tetragonal Mn4NbTi5 (space group P4/mmm)
functional: r²SCAN
crystal density: 6.36 g/cc

Pd4InGa3 (space group R3)
functional: r²SCAN
15 component of the elastic stiffness tensor in Voigt notation: -4.8 GPa

orthorhombic Mo2WN6 (space group Cmcm)
functional: r²SCAN
bulk modulus: 358 GPa

tetragonal Au8ZnAg7F32 (space group I422)
functional: PBE0
volume per atom: 15.2 Å³/atom

Hf2CuAl (space group P4/mmm)
functional: r²SCAN
real relative permittivity (n² − k²) at 633 nm: -5.3
imaginary permittivity ε″ at 633 nm: 23

tetragonal Rh5ZrSi (space group P4/mmm)
functional: r²SCAN
⟨V_Bader⟩(Zr): 11.8 Å³
⟨V_Bader⟩(Rh): 16.7 Å³
⟨V_Bader⟩(Si): 9.2 Å³

orthorhombic NiAgPS4 (space group Pna2_1)
functional: r²SCAN+rVV10
max. atomic moment: 1.30 μ_B
saturation magnetisation μ_0M_s: 0.00 T
FM stabilisation energy against the most favourable competing order: -19 meV per magnetic atom

La2NiCu (space group P4/mmm)
functional: HSE
computed E_gap: 0.00 eV

monoclinic C8H18Cl4N2O4Pt (space group P2_1/c)
functional: r²SCAN+rVV10
electric field gradient (EFG) V_zz at nitrogen nuclei: -1.74 ×10²¹ V/m²
quadrupole asymmetry parameter for nitrogen: 0.97
magnitude of C_Q(N): 0.861 MHz
highest NQR transition frequency for N: 0.855 MHz

cubic cobaltous sulfide (CoS) (space group F-43m)
functional: GGA-PBEsol
E_f: -0.41 eV atom⁻¹
expt.: CoS (P63/mmc): formation enthalpy -20.2 kcal/mol (298 K)

monoclinic PaLiKS3 (space group P2_1/m)
functional: r²SCAN+rVV10
electron density-of-states effective mass: 7.5 m₀
effective density of states in the conduction band at room temperature: 5.2e+20 per cm³
ΔE to next CB (same spin): 0.05 eV
density-of-states mass m_d* for holes: 20 m₀
VB effective density of states at room temperature: 2.3e+21 per cm³
separation of the two highest valence bands in the VBM spin channel: 0.08 eV

orthorhombic potassium beryllium phosphate (KBePO4) (space group Pna2_1), temperature: 300 K
functional: r²SCAN
phononic part of the thermal conductivity for heat flow along the crystallographic a axis: 0.91 W/m·K

orthorhombic ZnGdFrTe3 (space group Cmcm)
functional: HSE
computed min. direct gap: 2.11 eV
computed energy gap including spin-orbit interaction: 1.88 eV

orthorhombic HgBaSe2 (space group Pmc2_1), r2SCAN+rVV10 optimized structure
functional: G0W0@r²SCAN, plus r²SCAN's shift by spin-orbit coupling
computed E_gap: 1.79 eV
expt.: band gap 1.56 eV (optical diffuse reflectance spectroscopy)

CuMoF6 (space group P-1)
functional: r²SCAN+U shifted to the HSE06 gap
n(589 nm, E nearly ⊥ ac): 1.78
589 nm refractive index along an indicatrix axis inclined at 40° to a: 1.92
principal refractive index at 589 nm (axis inclined 41° to c): 2.25

monoclinic Rh2TeSeBr2 (space group Cm)
functional: r²SCAN+rVV10
density-of-states mass m_d* for holes: 2.5 m₀
VB effective density of states at room temperature: 9.7e+19 per cm³
energy separation between the two highest valence bands: 0.26 eV

monoclinic Zn6CuPt3 (space group P2_1/m)
functional: r²SCAN
volume per atom: 13.8 Å³/atom

monolayer ZrS3 stacked on monolayer In2Se3-oct
functional: r²SCAN+rVV10
interfacial binding energy (E_b): 14.24 meV Å⁻²
vertical distance between the layers: 3.414 Å
interface dipole barrier: -0.079 eV

monoclinic Al3Zn2Ca2 (space group C2/m)
functional: r²SCAN
shear modulus: 38.4 GPa
Young's modulus E: 93.7 GPa
Poisson's coefficient ν: 0.22
crystal density: 3.36 g/cc
bulk modulus: 55.4 GPa
elastic anisotropy (universal index): 0.16

La2Al2Se (space group R-3m)
functional: r²SCAN
N(E) within ~0.2 eV of E_F: 0.418 states/eV per atom
direction-averaged Drude plasma frequency: 2.631 eV
ħω_p,ab: 2.616 eV
unscreened plasma frequency along c: 2.659 eV
orientation-averaged ρλ product: 30.14 10⁻¹⁶ Ω m²
ρ_0λ within the basal plane: 29.81 10⁻¹⁶ Ω m²

orthorhombic ZnRu2Nb2 (space group Cmcm)
functional: r²SCAN
wavelength of the reflectance dip: 700 nm
reflectance at the local minimum of the reflection spectrum: 55 %

monoclinic NiCaSi (space group P2_1/c)
functional: r²SCAN
CIELAB lightness L*: 77
colour parameter a*: 0.00
CIELAB b* (+ yellow, − blue): 4
chroma C*: 4

trigonal ZrGa5La3O14 (space group P321), p-type carriers
functional: HSE06 with spin–orbit coupling
thermopower S with 1e+18 carriers/cm³ at 900 K: 829 uV/K
thermopower S with 1e+19 carriers/cm³ at 900 K: 630 uV/K
thermopower S with 1e+20 carriers/cm³ at 900 K: 432 uV/K
thermopower S with 1e+21 carriers/cm³ at 900 K: 233 uV/K

orthorhombic ZnAu2Pd3 (space group Cmmm)
functional: r²SCAN
intensity reflection coefficient at 450 nm: 53 %
intensity reflection coefficient at 550 nm: 60 %
intensity reflection coefficient at 633 nm: 64 %
intensity reflection coefficient at 650 nm: 65 %